Calculations on Na3HfV2S6 in C2/m with DFT (r2SCAN) yield a max. atomic-sphere spin moment m$_{s}$ of 2.03 μ_B.

With r2SCAN+U, we obtain for β-Cu2V2O7 in C2/c a max. atomic-sphere spin moment m$_{s}$ of 0.72 μ_B and an E(best non-AM order) − E(best AM order) of -3.9 meV per magnetic atom. Measurements on Cu2V2O7 (Fdd2) find an ordered moment of 0.84 μB (for Cu, 5 K, neutron powder diffraction).

Calculations on tetragonal AlIr$_{2}$Mn in P4/mmm with DFT (r2SCAN) yield a max. atomic-sphere spin moment m$_{s}$ of 3.84 μ_B.

With r2SCAN+rVV10, we obtain for triclinic MnS$_{6}$Ta$_{2}$ in P$\bar{1}$ a max. atomic-sphere spin moment m$_{s}$ of 4.14 μ_B.

Calculations on tetragonal Co$_{2}$CuGa$_{3}$ in P4/mmm with DFT (r2SCAN) yield a max. atomic-sphere spin moment m$_{s}$ of 0.79 μ_B.

Calculations on cubic Ca$_{3}$Ge$_{4}$Mn$_{4}$ in I$\bar{4}$3m with DFT (r2SCAN) yield a max. atomic-sphere spin moment m$_{s}$ of 3.52 μ_B and an E(best non-AM order) − E(best AM order) of -42 meV per magnetic atom.

With r2SCAN+U, we obtain for monoclinic Ag$_{2}$CuO$_{4}$Pt in P2/m a max. atomic-sphere spin moment m$_{s}$ of 0.61 μ_B.

Calculations on monoclinic CoO$_{4}$Te in P2/m with r2SCAN+U+rVV10 yield a max. atomic-sphere spin moment m$_{s}$ of 2.60 μ_B.

Calculations on tetragonal BaMn$_{2}$O$_{8}$P$_{2}$ in I4$_{1}$/acd with r2SCAN+U yield a max. atomic-sphere spin moment m$_{s}$ of 4.21 μ_B, an average spin splitting in the highest 1 eV of occupied states of 0.013 eV, an average spin splitting in the lowest 1 eV of unoccupied states of 0.006 eV and an E(best non-AM order) − E(best AM order) of 0.5 meV per magnetic atom.

With r2SCAN+U, we obtain for NiCo2F6 in P42/mnm a max. atomic-sphere spin moment m$_{s}$ of 2.64 μ_B, an average spin splitting in the highest 1 eV of occupied states of 0.032 eV, an average spin splitting in the lowest 1 eV of unoccupied states of 0.024 eV and an E(best non-AM order) − E(best AM order) of 2.6 meV per magnetic atom.

Calculations on monoclinic Ca$_{2}$CoO$_{6}$W in P2$_{1}$/c with r2SCAN+U yield a max. atomic-sphere spin moment m$_{s}$ of 2.62 μ_B and an E(best non-AM order) − E(best AM order) of -6.8 meV per magnetic atom.

With DFT (r2SCAN), we obtain for CaMn2As2 in I4/mmm a max. atomic-sphere spin moment m$_{s}$ of 3.81 μ_B.

With DFT (r2SCAN), we obtain for rhombohedral In$_{6}$O$_{12}$Re in R$\bar{3}$ a max. atomic-sphere spin moment m$_{s}$ of 0.43 μ_B.

Calculations on monoclinic MoO$_{3}$Sr in P2$_{1}$/m with r2SCAN+U yield a max. atomic-sphere spin moment m$_{s}$ of 1.06 μ_B and an E(best non-AM order) − E(best AM order) of -0.8 meV per magnetic atom.

Calculations on rhombohedral Li$_{8}$NpSe$_{6}$ in R$\bar{3}$ with DFT (r2SCAN) yield a max. atomic-sphere spin moment m$_{s}$ of 3.05 μ_B.

With r2SCAN+U, we obtain for Mn3SiO4F2 in Pnma a max. atomic-sphere spin moment m$_{s}$ of 4.22 μ_B, an average spin splitting in the highest 1 eV of occupied states of 0.014 eV, an average spin splitting in the lowest 1 eV of unoccupied states of 0.007 eV and an E(best non-AM order) − E(best AM order) of 4.7 meV per magnetic atom.

With DFT (r2SCAN), we obtain for VPd6Cu in P4/mmm a max. atomic-sphere spin moment m$_{s}$ of 1.47 μ_B.

With DFT (r2SCAN), we obtain for VPt2 in Cmcm a max. atomic-sphere spin moment m$_{s}$ of 0.91 μ_B.

Calculations on orthorhombic CsCdCmTe$_{3}$ in Cmcm with r2SCAN+rVV10 yield a max. atomic-sphere spin moment m$_{s}$ of 6.84 μ_B and an E(best non-AM order) − E(best AM order) of -3.6 meV per magnetic atom.

Calculations on hexagonal Al$_{9}$Fe$_{2}$La in P6/mmm with DFT (r2SCAN) yield a max. atomic-sphere spin moment m$_{s}$ of 0.85 μ_B.

With DFT (r2SCAN), we obtain for tetragonal Al$_{2}$Cu$_{5}$Mn in P4/mmm a max. atomic-sphere spin moment m$_{s}$ of 3.73 μ_B.

Calculations on monoclinic Cr$_{5}$LiS$_{8}$ in Cm with DFT (r2SCAN) yield a max. atomic-sphere spin moment m$_{s}$ of 2.72 μ_B.

Calculations on trigonal I$_{6}$LiU in P$\bar{3}$1m with r2SCAN+rVV10 yield a max. atomic-sphere spin moment m$_{s}$ of 1.43 μ_B.

Calculations on tetragonal AcCrO$_{4}$ in I4$_{1}$/amd with r2SCAN+U yield a max. atomic-sphere spin moment m$_{s}$ of 0.76 μ_B.

With DFT (r2SCAN), we obtain for orthorhombic AmO$_{7}$RaTa$_{2}$ in Immm a max. atomic-sphere spin moment m$_{s}$ of 6.13 μ_B.

With DFT (r2SCAN), we obtain for triclinic IrO$_{6}$Sr$_{2}$Zn in P$\bar{1}$ a max. atomic-sphere spin moment m$_{s}$ of 1.14 μ_B.

Calculations on cubic Mn$_{3}$MoN in Pm$\bar{3}$m with DFT (r2SCAN) yield a max. atomic-sphere spin moment m$_{s}$ of 2.75 μ_B.

Calculations on orthorhombic MnO$_{9}$P$_{3}$ in P2$_{1}$2$_{1}$2$_{1}$ with r2SCAN+U yield a max. atomic-sphere spin moment m$_{s}$ of 3.35 μ_B, an average spin splitting in the highest 1 eV of occupied states of 0.004 eV and an average spin splitting in the lowest 1 eV of unoccupied states of 0.00 eV.

Calculations on monoclinic Fe$_{4}$K$_{4}$O$_{20}$P$_{5}$ in Cc with r2SCAN+U yield a max. atomic-sphere spin moment m$_{s}$ of 3.95 μ_B, an average spin splitting in the highest 1 eV of occupied states of 0.002 eV and an average spin splitting in the lowest 1 eV of unoccupied states of 0.003 eV.

Calculations on triclinic CaMn$_{2}$O$_{12}$Si$_{4}$ in P1 with r2SCAN+U yield a max. atomic-sphere spin moment m$_{s}$ of 3.37 μ_B.

Calculations on hexagonal Fe$_{3}$Hf$_{2}$Ir in P6$_{3}$/mmc with DFT (r2SCAN) yield a max. atomic-sphere spin moment m$_{s}$ of 2.44 μ_B and an E(best non-AM order) − E(best AM order) of -253 meV per magnetic atom.

Calculations on monoclinic CrP$_{2}$RbS$_{3}$Se$_{4}$ in C2 with r2SCAN+rVV10 yield a max. atomic-sphere spin moment m$_{s}$ of 2.77 μ_B.